DFT results

Formula & Space group & Case & Theory & Remark & Result & expt. \\
\hline
SnGe14C & P3m1 & neutral Ge vacancy (site 11 of 14), 48-atom cell & GFN1-xTB (tight binding) & - & density of electronic states g(E) within roughly 0.4 eV on either side of the Fermi level 0.233 states/eV per atom & - \\
Y2PdAl & P4/mmm & - & r²SCAN & - & electronic DOS at the Fermi energy 0.51 per eV per atom & - \\
tetragonal V$_{2}$Al & I4/mcm & - & HSE06 & - & density of electronic states g(E) within roughly 0.2 eV on either side of the Fermi level 0.339 states/eV per atom; spin polarisation of the electronic states near the Fermi level 10.59 %; maximum local spin moment 0.502 μB & - \\
Ca8Sb5Te & I-4 & - & r2SCAN+rVV10 & - & shear modulus μ 23.6 GPa; Young's modulus 59.8 GPa; transverse contraction ratio 0.27; mass per unit volume 4.19 g/cm3; bulk modulus B 43.0 GPa; universal anisotropy index (5G_V/G$_{R}$ + K$_{V}$/K$_{R}$ − 6) 0.32 & - \\
tetragonal YTi$_{2}$N$_{3}$ & I4/mmm & - & GGA-PBEsol & - & density of electronic states g(E) within roughly 0.2 eV on either side of the Fermi level 0.400 states/eV per atom & - \\
(01$\bar{1}$1) trigonal Cu$_{2}$Al$_{3}$ surface & P$\bar{3}$m1 & - & r²SCAN & - & γ$_{surf}$ 1.17 J/m² & - \\
monoclinic Y$_{2}$O$_{2}$(O$_{2}$) & C2/m & - & r2SCAN+rVV10 & - & E$_{ST}$(h⁺) 0.80 eV; position of the hole polaron level relative to the valence band edge 2.08 eV & - \\
Ga4As3P & P-43m & Nd on Ga's site, in the growth that favours it most & r2SCAN with HSE06 band edges & - & midgap formation energy 2.85 eV & - \\
(11$\bar{2}$0) trigonal CsLiTiF$_{6}$ surface & P312 & 5.3 Å thick & HSE06 & - & theoretical bandgap 7.18 eV & - \\
trigonal PdAu$_{2}$InSb & P3m1 & - & MS-PBEl & - & V/N 20.7 Å3/atom & - \\
monoclinic RbLaMnWO$_{6}$ & P2$_{1}$ & - & r2SCAN+U & - & Rb 4p electron count per atom (filled states) 5.9; band center ε_4p − E$_{VBM}$ of occupied Rb states -9.93 eV; La 5d electron count per atom (filled states) 1.1; band center ε_5d − E$_{VBM}$ of occupied La states -3.62 eV; La 4f electron count per atom (filled states) 0.2; band center ε_4f − E$_{VBM}$ of occupied La states -2.59 eV & - \\
Rb4AuI2Cl & P2/m & - & DSH & - & theoretical bandgap 5.00 eV & - \\
tetragonal Hf$_{4}$CuZn & P4/mmm & - & r²SCAN & - & absorption cross section per particle volume (C$_{abs}$/V) for a small sphere immersed in water, 400 to 700 nm 12 μm²/μm³; absorption cross section per particle volume (C$_{abs}$/V) for a small sphere immersed in water, 700 to 1350 nm 5.4 μm²/μm³ & - \\
tetragonal LaTcSi & P4/nmm & - & Meep, on r2SCAN & - & extinction ratio of the wire grid at 365 nm 30.4 dB; pass-axis transmittance of the wire grid at 365 nm 65 % & - \\
cubic Rb$_{2}$NaTlF$_{6}$ & Fm$\bar{3}$m & - & r²SCAN & - & Rb 4p electron count per atom (filled states) 6.0; band center ε_4p − E$_{VBM}$ of occupied Rb states -7.09 eV; Tl 6s electron count per atom (filled states) 0.6; band center ε_6s − E$_{VBM}$ of occupied Tl states -4.27 eV; Tl 6p electron count per atom (filled states) 0.6; band center ε_6p − E$_{VBM}$ of occupied Tl states -2.18 eV & - \\
tetragonal Ti$_{9}$GaAl$_{2}$ & P4/mmm & - & r²SCAN & - & Ti 3d electron count per atom (filled states) 3.0; E$_{F}$-referenced center of mass of the occupied Ti 3d partial DOS -1.28 eV; Ga 4s electron count per atom (filled states) 1.2; E$_{F}$-referenced center of mass of the occupied Ga 4s partial DOS -7.07 eV; Ga 4p electron count per atom (filled states) 2.7; E$_{F}$-referenced center of mass of the occupied Ga 4p partial DOS -2.64 eV & - \\
tetragonal RbSn$_{2}$Cl$_{5}$ & I4/mcm & - & r2SCAN+rVV10 shifted to the HSE06 gap & - & direct absorption onset at α = 1 μm⁻¹ 3.88 eV; theoretical offset of the absorption onset above the band gap 0.10 eV; direct absorption onset at α = 10 μm⁻¹ 3.97 eV; α at 589 nm (direct transitions only) 0.00 per μm; theoretical maximum power conversion efficiency of a 0.5 μm thick solar cell from direct absorption 0.1 % & - \\
α-PbO2-type magnesium fluoride & - & - & r²SCAN & - & rate of change of band-gap energy with temperature at 300 K -1.64 meV/K; band gap ZPR -1052 meV; ΔE$_{g}$ at 300 K relative to the static-lattice gap -1295 meV; change in band gap from 0 to 300 K -243 meV; average electronic dielectric constant 2.00 & MgF2 (rutile, P42/mnm): electronic permittivity 1.9 \\
Co2TaGe & P63/mmc & - & r²SCAN & - & mass per unit volume 11.78 g/cm3; formation energy with respect to competing phases 101 meV/atom; atomization energy per atom 5.58 eV atom⁻¹; density of states at the Fermi energy 0.41 per eV per atom & - \\
Ag2BeSnSe4 & I-42m & holes & r2SCAN + spin-orbit coupling & The undoped crystal's own electrons and holes change the coefficient by 10 μV/K or more up to 10¹⁸ per cm³ at 300 K, up to 10¹⁹ at 600 K and up to 10²⁰ at 900 K, and the second set's often at heavier doping and lower temperature too. Those values, of which some even have their sign reversed, hang on the gap, and on giving electrons and holes the same relaxation time. r2SCAN usually makes a gap too narrow. HSE06 gives these bands a gap of 0.64 eV & Seebeck coefficient at 300 K and a carrier concentration of 1e+18 cm⁻³ 287 μV/K; Seebeck coefficient at 300 K and a carrier concentration of 1e+19 cm⁻³ 306 μV/K; Seebeck coefficient at 300 K and a carrier concentration of 1e+20 cm⁻³ 177 μV/K; Seebeck coefficient at 300 K and a carrier concentration of 1e+21 cm⁻³ 72 μV/K & - \\
monoclinic SnTa$_{2}$O$_{6}$ & Pc & - & r²SCAN & - & V/N 13.4 Å3/atom & SnTa2O6 (Cc): volume 12.85 Å³/atom (diffraction) \\
monoclinic Na$_{3}$BiV$_{2}$O$_{8}$ & P2$_{1}$/c & - & r²SCAN & - & formation energy relative to the convex hull 0.0 meV/atom; atomization energy per atom 4.96 eV atom⁻¹; mass per unit volume 4.30 g/cm3; DFT+SOC formation energy -2.233 eV atom⁻¹ & - \\
monoclinic LiZnCl$_{3}$ & C2/m & 2D sheet, 2-layer slab & MACE-MPA-0+D3(BJ) (machine-learned potential) & - & energy of cleavage 0.20 J/m² & - \\
tetragonal Pt$_{3}$Ge$_{5}$ & P4/mmm & - & r²SCAN & - & mass per unit volume 10.81 g/cm3; formation energy with respect to competing phases 298 meV/atom; atomization energy per atom 4.64 eV atom⁻¹; density of states at the Fermi energy 0.48 per eV per atom & - \\
monoclinic TiNb$_{2}$Pd$_{8}$ & C2/m & - & r²SCAN & - & ⟨q$_{Bader}$⟩(Ti) 1.57 e; ⟨q$_{Bader}$⟩(Nb) 1.43 e; ⟨q$_{Bader}$⟩(Pd) -0.55 e & - \\
Cd7Cu & Cmmm & - & r²SCAN & - & density of electronic states g(E) within roughly 0.2 eV on either side of the Fermi level 0.281 states/eV per atom & - \\
cubic AuBi$_{2}$ & Fm$\bar{3}$m & - & r2SCAN+rVV10 & - & ε$_{2}$^inter(0.5 eV) 17; ε$_{2}$^inter(0.75 eV) 28; ε$_{2}$^inter(1 eV) 23; ε$_{2}$^inter(1.25 eV) 14; ε$_{2}$^inter(1.5 eV) 18; ε$_{2}$^inter(2 eV) 44 & - \\
Ag(001)/C(110) (diamond structure) & - & - & r2SCAN+rVV10 with HSE06 band edges & - & Schottky barrier to the conduction band 3.87 eV & - \\
UWC2 & Pnma & - & r²SCAN & - & largest local spin moment inside an integration sphere 1.01 μB; energy change from the most favourable altermagnetic order to the most favourable competing order -6.0 meV per magnetic atom & - \\
orthorhombic Y$_{2}$NiTe & Cmcm & - & r²SCAN & - & main component V$_{zz}$ of the EFG tensor at Ni 4.49 ×10²¹ V/m²; Ni quadrupolar asymmetry parameter η$_{Q}$ 0.80; size of the Ni NMR quadrupolar coupling C$_{Q}$ 17.6 MHz; Ni NQR frequency ν$_{NQR}$ (highest line) 9.68 MHz; main component V$_{zz}$ of the EFG tensor at Te 3.46 ×10²¹ V/m²; Te quadrupolar asymmetry parameter η$_{Q}$ 0.41 & - \\
rhombohedral NiCoSe$_{2}$ & R$\bar{3}$m & - & GGA-PBEsol & - & frequency of the lowest Γ-point optical mode (negative values denote imaginary frequencies) 78.19 cm-1 & - \\
KN3 & R-3m & - & GGA-PBEsol & - & frequency of the lowest Γ-point optical mode (negative values denote imaginary frequencies) 128.3 cm-1; mean electronic dielectric constant ε$_{∞}$ 2.232; mean long-wavelength refractive index 1.494; extraordinary minus ordinary refractive index 0.384 & KN3 (I4/mcm): electronic permittivity 2.3, size of the birefringence 0.14 (at 589 nm, approximate value) \\